{"formula": "V₄Mo₅", "sg": "C2/m", "xc": "r²SCAN", "ρλ figure of merit along the worst transport axis [×10⁻¹⁶ Ω m²]": 9.58}
{"formula": "Ti4PdBi2", "sg": "I4/mcm", "xc": "r²SCAN", "average Bader volume per Ti atom [Å3]": 13.0, "average Bader volume per Pd atom [Å3]": 22.1, "average Bader volume per Bi atom [Å3]": 34.8}
{"formula": "low carnegieite (NaAlSiO₄)", "case": "V_Na defect, crystallographic site 4a located at 0.02, 0.05, 0", "xc": "DD-RSH-CAM", "remark": "further charges may be stable", "trap level Et − Ev (-/0) [eV]": 2.93, "trap depth Ec − Et (-/0) [eV]": 6.75}
{"formula": "ScPd₆Bi", "sg": "P4/mmm", "xc": "r²SCAN", "partial DOS of Sc 3d states at EF per eV and Sc atom": 0.14, "partial DOS of Pd 4d states at EF per eV and Pd atom": 0.14, "partial DOS of Bi 6s states at EF per eV and Bi atom": 0.018, "partial DOS of Bi 6p states at EF per eV and Bi atom": 0.38}
{"formula": "LaS(100) (Fm3̄m) on a MgSiAs₂(001) (I4̄2d) substrate", "xc": "r2SCAN+rVV10 with HSE06 band edges", "remark": "this method failed a lab check: a barrier's change between two metals on one substrate", "Ec − EF at the interface [eV]": 1.18, "EF − Ev at the interface [eV]": 0.58}
{"formula": "Ca₂AgAs", "sg": "Fm3̄m", "xc": "r²SCAN", "remark": "without LO-TO splitting", "highest phonon wavenumber at q = 0 (without LO–TO splitting) [cm^-1]": 188}
{"formula": "ZrRhAl5", "sg": "P4/mmm", "xc": "r²SCAN", "shear modulus of elasticity [GPa]": 78.7, "Young modulus [GPa]": 195, "ν": 0.24, "theoretical density [g/cm^3]": 4.64, "bulk modulus of elasticity [GPa]": 123, "AU": 0.11}
{"formula": "lutetium titanate", "sg": "P2₁", "xc": "r²SCAN", "maximum polar-mode LO frequency ωLO [cm^-1]": 854}
{"formula": "D022 Pd₃In", "case": "+2.25% strain along [110], no Poisson relaxation", "xc": "r²SCAN", "wavenumber of the lowest-lying optical phonon at the Brillouin zone centre (negative if imaginary) [cm^-1]": 124.2}
{"formula": "CuMgRhO₄", "sg": "Imma", "case": "for T = 300 K", "xc": "r²SCAN", "lattice thermal conductivity along the a axis [W/m-K]": 20, "b-axis lattice thermal conductivity [W/m-K]": 25, "phonon thermal conductivity parallel to c [W/m-K]": 19}
{"formula": "ScZrGa", "sg": "I4mm", "case": "in the ScZrAl lattice", "xc": "r²SCAN", "wavenumber of the lowest-lying optical phonon at the Brillouin zone centre (negative if imaginary) [cm^-1]": 143.1}
{"formula": "ordered Sr₀.₂₅Ca₀.₇₅Cl₂", "sg": "Pm3̄m", "xc": "r²SCAN", "remark": "doubtful: the cell and its end members may not have kept one structure", "ΔH_mix relative to SrCl₂ (Fm3̄m) and CaCl₂ (Fm3̄m) [meV/atom]": 5.782}
{"formula": "HfRhAu", "sg": "P4/nmm", "xc": "r²SCAN", "dNN(Hf–Rh) [Å]": 2.70, "dNN(Rh–Au) [Å]": 2.80}
{"formula": "LiCu2Ni", "sg": "P4/mmm", "xc": "HSE", "density of states within about 0.4 eV of the Fermi energy [states/eV per atom]": 0.273, "maximum zone-centre phonon frequency ω_max of the modelled cell [cm^-1]": 430.8, "ΔH_mix relative to LiCu₃ (Pm3̄m) and LiNi₃ (Pm3̄m) [meV/atom]": 32.96}
{"formula": "Zr(0001) (P6₃/mmc)/PbF₂(111) (Fm3̄m) junction", "xc": "r2SCAN+rVV10", "minimum interfacial distance [Å]": 2.10, "interface dipole [eV]": 0.445}
{"formula": "MgInCr₄Se₈", "sg": "F4̄3m", "xc": "r²SCAN", "remark": "without LO-TO splitting", "highest phonon wavenumber at q = 0 (without LO–TO splitting) [cm^-1]": 276}
{"formula": "Zn6Ga2Al", "sg": "C2/m", "xc": "r²SCAN", "partial DOS of Zn 3d states at EF per eV and Zn atom": 0.006, "partial DOS of Ga 4s states at EF per eV and Ga atom": 0.11, "partial DOS of Ga 4p states at EF per eV and Ga atom": 0.27, "partial DOS of Al 3p states at EF per eV and Al atom": 0.22}
{"formula": "Rb₄WS₅", "sg": "P2₁", "xc": "r²SCAN", "atomic volume [Å³ per atom]": 36.1}
{"formula": "NbMn2AlC2", "sg": "P63/mmc", "xc": "GGA-PBEsol", "magnetic moment per atom [Bohr magnetons per atom]": 0.00}
{"formula": "KBa2CoO4", "sg": "I4/mmm", "xc": "r2SCAN+U", "me* (∥ ab) [mₑ]": 21}
{"formula": "CsNi₂F₆ (110) surface", "sg": "Fd3̄m", "case": "terminated by 2 F, with Ni beneath and, on the other side, CsNiF₂-terminated, with 2 F beneath", "xc": "r²SCAN", "average surface formation energy [J m-2]": 0.72, "tensile surface stress averaged over both faces and all in-plane directions [N/m]": 0.3}
{"formula": "Zn₂Mg₂SeTe₃", "sg": "R3m", "case": "under uniaxial strain of -1% in the [112̄0] direction", "xc": "HSE", "atomic volume [Å³ per atom]": 29.4}
{"formula": "cesium thiocyanate", "sg": "Pnma", "xc": "revPBE", "remark": "it relaxed far from the starting structure", "atomic volume [Å³ per atom]": 36.9, "measured": "volume 26.31 Å³/atom (diffraction)"}
{"formula": "BaYAgTe₂Se", "sg": "Cmcm", "case": "for T = 600 K", "xc": "r2SCAN+rVV10", "wavenumber below which vibrational modes carry 50% of the heat current [cm^-1]": 32, "wavenumber below which vibrational modes carry 90% of the heat current [cm^-1]": 89}
{"formula": "K₂RuCl₂F₄", "sg": "C2/m", "xc": "r²SCAN", "energy above hull (E_hull) [meV/atom]": 0.0, "cohesive energy [eV per atom]": 3.80, "theoretical density [g/cm^3]": 2.76}
{"formula": "Fe₁₀O₁₃(OH)₂Br₂", "sg": "C2", "xc": "r2SCAN+U+rVV10", "largest site-resolved magnetic moment [Bohr magnetons]": 3.90, "magnetization [T]": 0.00, "ferromagnetic stabilization energy relative to the lowest competing magnetic order [meV per magnetic atom]": -252}
{"formula": "F-43m BN(100) on Pbca PdS2(001)", "xc": "r2SCAN+rVV10 with HSE06 band edges", "valence-band offset (film minus the substrate) [eV]": -0.79, "conduction-band offset (film minus the substrate) [eV]": 4.09}
{"formula": "Ba₅Sb₃F", "sg": "I4/mcm", "xc": "r2SCAN+rVV10", "energy separation between the two highest valence bands [eV]": 0.00}
{"formula": "C₁₈H₃₆F₆N₄NiO₆S₄", "sg": "P1̄", "xc": "r2SCAN+rVV10", "electric field gradient Vzz at Ni [×10²¹ V/m²]": -15.8, "asymmetry parameter η of the Ni EFG tensor": 0.31, "magnitude of the Ni quadrupole coupling constant [MHz]": 61.8, "highest-frequency Ni NQR line [MHz]": 31.4}
{"formula": "HgCdIn2", "sg": "P4/mmm", "case": "(221) surface", "xc": "r²SCAN", "E_surf [J m-2]": 0.34}
{"formula": "KTlO", "sg": "C2/m", "xc": "r2SCAN+rVV10", "square root of the a-axis mean-square displacement of O at 298 K [Å]": 0.144, "rms displacement u_rms of O along [010] at T = 298 K [Å]": 0.118, "rms displacement of O along c at 298 K [Å]": 0.118}
{"formula": "EuGa₃(BO₃)₄", "sg": "C2", "xc": "r²SCAN", "average Bader volume per Eu atom [Å3]": 14.9, "average Bader volume per Ga atom [Å3]": 6.9, "average Bader volume per B atom [Å3]": 1.4, "average Bader volume per O atom [Å3]": 12.7}